{"compound": "GaRh4", "space_group": "I4/m, tetragonal", "method": "DFT (PBE)", "ρ [g/cm³]": 11.33, "E_compound − E_competing phases [meV per atom]": 17, "atomization energy per atom [eV per atom]": 5.35, "DOS at EF [per eV per atom]": 1.25}
{"compound": "epsilon-titanium dihydride", "method": "DFT (PBEsol)", "ρ [g/cm³]": 3.968, "mean NN distance [Å]": 1.895, "unit-cell parameter a [Å]": 3.177, "unit cell dimension c [Å]": 4.135, "mean distance d_avg of the 8 nearest atoms from the Ti site [Å]": 1.895, "measured": "density = 3.9 g/cm³ (tetragonal), a = 3.193, c = 4.267 Å (diffraction)"}
{"compound": "LiNiRuO4", "space_group": "P2/c", "method": "r²SCAN+U", "ρ [g/cm³]": 5.19, "E_compound − E_competing phases [meV per atom]": 75}
{"compound": "AlGa2As3", "space_group": "I-4m2, tetragonal", "method": "DFT (PBEsol)", "ρ [g/cm³]": 4.750, "mean NN distance [Å]": 2.455, "unit-cell parameter a [Å]": 4.015, "unit cell dimension c [Å]": 16.97, "mean distance d_avg of the 4 nearest atoms from the As site [Å]": 2.455}
{"compound": "KB2P2", "space_group": "Pmc2_1, orthorhombic", "method": "DFT (r2SCAN)", "ρ [g/cm³]": 2.00, "E_compound − E_competing phases [meV per atom]": 224, "atomization energy per atom [eV per atom]": 4.27, "DOS at EF [per eV per atom]": 0.24}
{"compound": "ScNO4", "space_group": "I-4, tetragonal", "method": "DFT (PBEsol)", "ρ [g/cm³]": 3.409, "mean NN distance [Å]": 1.497, "unit-cell parameter a [Å]": 5.176, "mean distance d_avg of the 4 nearest atoms from the Sc site [Å]": 2.119}
{"compound": "Th2N2Po", "space_group": "I4/mmm", "method": "r²SCAN+rVV10", "ρ [g/cm³]": 10.34, "E_compound − E_competing phases [meV per atom]": -367, "atomization energy per atom [eV per atom]": 7.00}
{"compound": "WSb2O6", "space_group": "P2_1/c, monoclinic", "method": "r²SCAN+D4", "ρ [g/cm³]": 6.98, "E_compound − E_competing phases [meV per atom]": 11, "measured": "WSb2O6 (tungstibite, P21212): density = 6.9 g/cm³ (single crystal)"}